DFT results

## NaOH in Pbcm
r2SCAN results
D_calc: 2.34 g/cc
formation energy ΔEcp relative to the most competing phases: -135 meV atom⁻¹
energy of cohesion: 3.52 eV atom⁻¹
measured: NaOH (Cmcm): density = 2.03 g/cm³, cohesive energy = 999.75 kJ/mol (298 K)

## Al3PAs2 in I-4m2, #119
vdW-DF-cx results
frequency of the lowest Γ-point optical mode (negative values denote imaginary frequencies): 87.95 cm⁻¹

## CaC2-type YC2, -2% axial strain in the [001] direction
r2SCAN results
intrinsic resistivity at 300 K: 14.1 μΩ-cm
measured: unstrained YC2 (tetragonal, I4/mmm): resistivity = 89 μΩ cm

## PbYCuSe3 in Cmcm, #63
r2SCAN results
average electron effective mass: 0.59 mₑ

## cubic Laves phase PuNi2
r2SCAN results
D_calc: 13.46 g/cc
formation energy ΔEcp relative to the most competing phases: -75 meV atom⁻¹
energy of cohesion: 4.49 eV atom⁻¹
D(EF): 0.51 per eV per atom
measured: density = 13.1 g/cm³ (Cu2Mg type, X-ray)

## YScSe3 in Cmcm, #63
r2SCAN+D4 results
formation energy: -2.08 eV atom⁻¹

## Gd2Pd2Sn in P4/mbm, #127
r2SCAN results
D_calc: 9.59 g/cc
formation energy ΔEcp relative to the most competing phases: -13 meV atom⁻¹
energy of cohesion: 4.82 eV atom⁻¹
D(EF): 0.49 per eV per atom

## NaNdTi2O6 in Pmn21
r2SCAN, of the electrons alone, at long wavelengths results
optical index n: 2.369
optical anisotropy Δn: 0.072

## Rb3Co3F14 in C2/m, #12
r2SCAN+U results
remark: the magnetic order is undecided
largest atom-resolved magnetic moment: 3.04 Bohr magnetons
saturation magnetisation μ_0M_s: 0.22 T
lowest energy among non-FM spin configurations, referenced to FM: 0.0 meV per magnetic atom

## delafossite AgInO2, at 10 GPa
WC results
calculated energy gap: 0.31 eV
measured: AgInO2 (α, delafossite, R-3m) at ambient pressure: band gap = 1.9 eV

## Ag3AsS4 in Pmn21, #31
r2SCAN results
D_calc: 4.84 g/cc
formation energy ΔEcp relative to the most competing phases: -2 meV atom⁻¹
energy of cohesion: 3.06 eV atom⁻¹

## rock-salt AgBr in Fm-3m, #225, at 8 GPa
HSE06 results
calculated energy gap: 1.89 eV
measured: AgBr (Fm-3m) at ambient pressure: band gap = 2.6 eV (optical excitation energy)

## Mn3Cl8 in C2/m, #12
r2SCAN+rVV10 results
largest atom-resolved magnetic moment: 4.37 Bohr magnetons
saturation magnetisation μ_0M_s: 0.00 T
lowest energy among non-FM spin configurations, referenced to FM: -9 meV per magnetic atom

## beta-Sn in I41/amd
GFN1-xTB (tight binding) results
remark: without LO-TO splitting
maximum zone-center phonon frequency (no LO-TO splitting): 207 cm⁻¹
measured: highest zone-centre phonon = 125.1 cm⁻¹ (beta-Sn, body-centred tetragonal, 300 K, Raman scattering)

## PHSF2 in P21/c
r2SCAN+D4 results
lattice energy: 45.7 kJ mol⁻¹

## Zr2Ir in I4/mcm
r2SCAN+rVV10 results
bandwidth of hyperbolic dispersion: 0.00 eV
CIELAB chroma: 4
L* value: 79
color coordinate a*: -2
b* component in CIE L*a*b* color space: 3
minimum plasma energy over polarizations: 3.46 eV

## Cs6PtTe2 in Fm-3m, #225
HSE06 results
calculated min. direct gap: 2.24 eV

## NbB2 in R-3m
r2SCAN results
magnetic moment per atom: 0.00 μB per atom

## LiPdGa2 in Fm-3m
LDA results
electronic density of states near the Fermi level (within about 0.2 eV): 0.209 states/eV per atom
average vF: 11.11 10⁵ m/s

## La2ScBC3 in P4/mmm, #123
r2SCAN results
mean atomic volume: 16.5 Å3/atom

## CsCuO in Cmcm, #63
HSE06 results
calculated energy gap: 2.30 eV

## SrSnO2 in R3m
PBE results
calculated direct gap Eg,dir: 2.450 eV

## ScGaAl2N4 in R3m, #160
PET-MAD-S 1.6 (machine-learned potential) results
G_VRH: 159.2 GPa
VRH-averaged elastic modulus E: 390.6 GPa
C11: 500.9 GPa
C12: 139.3 GPa
C13: 75.78 GPa
C33: 562.7 GPa

## LaEr2In3O9 in P63cm, #185, temperature: 300, mass of: La, mass: 209.0
Boltzmann equation in PET-OMat, on a structure that the potential relaxed and DFT didn't, with La's mass set to 209 results
wave-like tunneling fraction of κL at 300 K from the Boltzmann transport equation with a machine learning potential and one element's atomic mass altered: 6 %
four-phonon scattering fraction for heat-carrying phonons at 300 K (BTE, MLIP, one element's mass changed): 4 %
phonon MFP at 50% κL accumulation at 300 K from the MLIP-based BTE with the atomic mass of one element modified: 71.6 nm